Simulation summary

Br8 Th1 Zr1 (space group C2) / HSE / calculated E<sub>g</sub>: 3.68 eV
Be5 Pt1 (space group F-43m) / HSE / calculated E<sub>g</sub>: 0.34 eV
cesium calcium iodide (CsCaI<sub>3</sub>) (space group P6<sub>3</sub>/mmc) / G0W0 with spin-orbit coupling / calculated E<sub>g</sub>: 5.81 eV
Al1 Na1 S2 (space group I4/mcm) / HSE / calculated E<sub>g</sub>: 4.39 eV
Re1 Si7 (space group P-43m) / r²SCAN / calculated E<sub>g</sub>: 0.00 eV
ilmenite-type LiTaO3 (space group R-3) / HSE / calculated E<sub>g</sub>: 6.10 eV; vs measured: LiTaO3 (R3c): band gap = 4.71 eV (UV absorption edge)
Ag1 As1 K2 (space group Cmcm) / DD-RSH-CAM with spin-orbit coupling / calculated E<sub>g</sub>: 2.25 eV
SnGeH, sheet, with F for the outermost H / LDA / calculated E<sub>g</sub>: 0.00 eV
(100) Al1 La2 Pt1 Si2 surface (space group Imm2), 6.4 Å thick film / GGA-PBE / calculated E<sub>g</sub>: 0.00 eV
Ge2 La1 Rh2 (space group I4/mmm), same cell size and shape as LaNi<sub>2</sub>Ge<sub>2</sub> / GGA-PBEsol / calculated E<sub>g</sub>: 0.00 eV
PdAu (space group R-3m), +1% biaxial strain in the (0001) plane, other dimensions held / vdW-DF-cx / calculated E<sub>g</sub>: 0.00 eV
O9 Sr4 Ta2 (space group P-3m1) / HSE / calculated E<sub>g</sub>: 4.99 eV; vs measured: O9 Sr4 Ta2 (cubic): band gap = 4.81 eV (powder)
Ba1 Cu1 Se3 Y1 (space group Cmcm) / HSE / calculated E<sub>g</sub>: 1.84 eV
mercury(II) arsenate (Hg<sub>3</sub>(AsO<sub>4</sub>)<sub>2</sub>) (space group P2<sub>1</sub>/c) / HSE / calculated E<sub>g</sub>: 2.64 eV
ZnTe (space group F-43m) / GW (G0W0 from PBE) / calculated E<sub>g</sub>: 2.30 eV; vs measured: band gap = 2.26 eV (298 K)
Ge3Sn (space group P-3m1), -0.8% biaxial strain in the (0001) plane / PBE0 (remark: doubtful: the step to a band edge, which was taken from another method's bands, may not hold here) / calculated E<sub>g</sub>: 0.30 eV
Nb1 Se4 Tl3 (space group I-43m) / HSEsol / calculated E<sub>g</sub>: 2.55 eV
wurtzite aluminum nitride, (0001) biaxial strain, ε<sub>∥</sub> = +4.5%, ε<sub>⊥</sub> = 0 / GW (G0W0 from PBE) / calculated E<sub>g</sub>: 4.72 eV; vs measured: unstrained AlN (2H, P63mc): band gap = 6.2 eV (direct)
K2 O1 S2 Ti1 (space group C2/c) / r2SCAN+rVV10 / calculated E<sub>g</sub>: 1.76 eV
LiBaLaCl6 (space group P3) / DD-RSH-CAM with spin-orbit coupling / calculated E<sub>g</sub>: 7.63 eV
ordered Si<sub>0.5</sub>Sn<sub>0.25</sub>Ge<sub>0.25</sub> (space group P-4m2) / GGA-PBE (remark: doubtful: the gap is so narrow that the bands may be crossed or inverted) / calculated E<sub>g</sub>: 0.10 eV
bismuth tellurobromide (BiTeBr) (space group P3m1) / HSE06+D3 / calculated E<sub>g</sub>: 1.59 eV; vs measured: band gap = 0.62 eV
zinc-blende boron phosphide / HSE / calculated E<sub>g</sub>: 2.07 eV; vs measured: band gap = 2.0 eV (zinc blende)
ordered AlGe<sub>0.5</sub>Si<sub>0.5</sub>Se<sub>3</sub> (space group P1) / HSE / calculated E<sub>g</sub>: 2.53 eV